{"formula": "C11H13NO3", "sg": "P21", "xc": "r2SCAN+rVV10", "electron effective mass [m_e]": 15.00}
{"formula": "KPd2O3", "sg": "R-3m", "case": "at 600 K", "xc": "r²SCAN", "cubic forces at classical thermal displacements percent of harmonic": 22, "four phonon percent of heat carrying phonons scattering": 17, "tunnelling percent of conductivity": 8}
{"formula": "PdAu2Sn4", "sg": "C2/m", "xc": "vdW-DF3-opt2", "remark": "doubtful: it includes the strain energy of another functional's geometry", "formation energy [eV/atom]": -0.26}
{"formula": "CGe₂La₃Y", "sg": "Immm", "xc": "r²SCAN", "elastic constant (C44) [GPa]": 32.7, "elastic constant (C55) [GPa]": 25.6, "elastic constant (C66) [GPa]": 41.9}
{"formula": "KGaBr3", "sg": "C2/m", "xc": "GGA-PBEsol", "hole mass (harmonic mean over directions) [m_e]": 1.630}
{"formula": "AgGaS2", "sg": "P3m1", "measured": "AgGaS2 (I-42d): band gap 2.64 eV (300 K, direct, absorption)", "xc": "HSE", "calculated band gap [eV]": 1.79}
{"formula": "NiPtSi₂", "sg": "P4mm", "xc": "r²SCAN", "shear modulus [GPa]": 79.2, "Young's modulus [GPa]": 208, "Poisson ratio": 0.31, "density [g/cm³]": 9.86, "hydrostatic bulk modulus [GPa]": 180, "universal anisotropy index": 1.9}
{"formula": "O₂Y", "sg": "Fm3̄m", "xc": "r²SCAN", "density [g/cm³]": 5.078, "mean distance to the nearest neighbour [Å]": 2.342, "lattice constant a [Å]": 5.408, "shortest distance from Y to another atom [Å]": 2.342}
{"formula": "(100) Ge₂MgSrZn surface", "sg": "I4̄m2", "case": "10.9 Å film", "xc": "AM05", "work function [eV]": 2.94}
{"formula": "AlCo₂NiPtSi", "sg": "I2₁2₁2₁", "case": "-1% biaxial strain in the (100) plane", "xc": "PET-OMAD-S (machine-learned potential)", "energy relative to the unstrained cell [meV/atom]": 2.028, "mean in-plane stress, positive in tension [GPa]": -2.476}
{"formula": "AgErO₂", "sg": "R3̄m", "xc": "Slack's formula on r2SCAN's elastic constants", "lattice thermal conductivity at 300 K by Slack's formula [W/(m K)]": 2.1}
{"formula": "(010) InMg₂N₄Sb surface", "sg": "Pc", "xc": "r2SCAN+rVV10", "surface ionization energy [eV]": 5.09}
{"formula": "SrCaBi4", "sg": "Pm", "xc": "r2SCAN+rVV10", "elastic constant (C46) [GPa]": 0.2}
{"formula": "AuRu₂Zn₉", "sg": "P4/mmm", "xc": "r²SCAN", "remark": "metallic, and in good metals electrons carry most of the heat", "bulk over shear modulus": 2.94, "longitudinal sound speed [km/s]": 4.53, "transverse sound speed [km/s]": 2.19, "mean sound speed [km/s]": 2.46, "Debye temperature [K]": 305, "minimum lattice thermal conductivity [W/(m K)]": 0.86}
{"formula": "Rb2ZrF6", "sg": "P-3m1", "case": "Rb 3d core level, reference: rubidium, in space group 229", "xc": "r²SCAN", "binding energy from the valence band top [eV]": 106.50, "binding energy shift [eV]": -5.50, "initial state part of the shift [eV]": -7.45, "screening part of the shift [eV]": 1.95}
{"formula": "Ba8SbP3I4", "sg": "R-3m", "case": "121Sb Mössbauer spectrum", "xc": "r2SCAN+rVV10", "isomer shift against InSb (Sb) [mm/s]": 1.16, "quadrupole coupling (Sb) [mm/s]": -2.23, "field gradient Vzz (Sb) [×10²¹ V/m²]": 5.10, "field gradient's asymmetry (Sb)": 0.00}
{"formula": "Fe₃Mn₃NiPt", "sg": "P4mm", "xc": "r²SCAN", "lattice constant a [Å]": 3.789, "lattice constant c [Å]": 7.448, "density [g/cm³]": 9.104, "mean distance to the nearest neighbour [Å]": 2.616}
{"formula": "CuIn₂Y", "sg": "Cmcm", "xc": "r2SCAN+rVV10", "bulk modulus [GPa]": 82}
{"formula": "Mg2AgZn2", "sg": "C2/c", "xc": "r²SCAN", "field gradient Vzz (Mg) [×10²¹ V/m²]": 0.37, "field gradient's asymmetry (Mg)": 0.75, "quadrupole coupling size (Mg) [MHz]": 1.78, "highest NQR line (Mg) [MHz]": 0.492, "field gradient Vzz (Ag) [×10²¹ V/m²]": -5.21, "field gradient's asymmetry (Ag)": 0.53}
{"formula": "ordered InP₀.₄Sb₀.₆", "sg": "I4̄m2", "xc": "PET-OMat-S+D3(BJ) (machine-learned potential)", "volume [Å³/atom]": 31.1}
{"formula": "FeGa₅U", "sg": "I4/mmm", "xc": "HSEsol", "magnetic moment [μB/atom]": 0.31}
{"formula": "AlGd₂Ge₂", "sg": "C2/c", "xc": "r²SCAN", "states at the Fermi level [per eV per atom]": 0.22}
{"formula": "GaLa₂Zn", "sg": "Fm3̄m", "xc": "r²SCAN", "mean Bader charge (La) [e]": 1.17, "mean Bader charge (Zn) [e]": -0.92, "mean Bader charge (Ga) [e]": -1.43}
{"formula": "CoPt₂", "sg": "I4/mmm", "case": "on the lattice of CoCu2", "xc": "GGA-PBEsol", "remark": "doubtful", "density of states within about 0.2 eV of the Fermi level [states/eV per atom]": 0.948}
{"formula": "In₈Mg₂Ni", "sg": "P4/mmm", "xc": "r²SCAN", "states at the Fermi level [per eV per atom]": 0.41}
{"formula": "Au₄Ga₄Sn₃", "sg": "Immm", "xc": "r²SCAN", "reflectance (450 nm) [%]": 80, "reflectance (550 nm) [%]": 79, "reflectance (633 nm) [%]": 80, "reflectance (650 nm) [%]": 80}
{"formula": "NbMnGe", "sg": "P-62m", "case": "(10-10) surface, ending in half a plane of Mn over Ge", "xc": "r²SCAN", "work function [eV]": 4.17}
{"formula": "Cu₃Al(001) (Pmmn) grown on MgSiN₂(120) (Pna2₁)", "xc": "r2SCAN+rVV10", "remark": "this method failed a lab check: work of separation", "work of separation [J/m²]": 2.41}
{"formula": "ordered In₀.₂Ga₀.₈Sb", "sg": "R3m", "xc": "HSE06 + spin-orbit coupling", "undoped conductivity over relaxation time (a, 300 K) [×10¹⁸ per Ω m s]": 0.0067, "undoped conductivity over relaxation time (a, 600 K) [×10¹⁸ per Ω m s]": 0.18, "undoped conductivity over relaxation time (a, 900 K) [×10¹⁸ per Ω m s]": 0.75, "undoped conductivity over relaxation time (c, 300 K) [×10¹⁸ per Ω m s]": 0.0049, "undoped conductivity over relaxation time (c, 600 K) [×10¹⁸ per Ω m s]": 0.12, "undoped conductivity over relaxation time (c, 900 K) [×10¹⁸ per Ω m s]": 0.37}
{"formula": "HfNb2Ge2", "sg": "P4/mbm", "xc": "r²SCAN", "nearest neighbours (Ge–Ge) [Å]": 2.57, "nearest neighbours (Nb–Ge) [Å]": 2.66, "nearest neighbours (Hf–Ge) [Å]": 2.73}
{"formula": "Au₄Fe", "sg": "I4/m", "measured": "Au4Fe (alloy, Fm-3m): saturation moment per atom 0.52 μB (saturation magnetisation at 5 K)", "xc": "r²SCAN", "magnetic moment [μB/atom]": 0.00}
{"formula": "BaZrO₃(100) (Pm3̄m)/GeTe(100) (Fm3̄m) interface", "xc": "r2SCAN+rVV10 with HSE06 band edges", "valence offset (film less substrate) [eV]": -1.79, "conduction offset (film less substrate) [eV]": 2.61}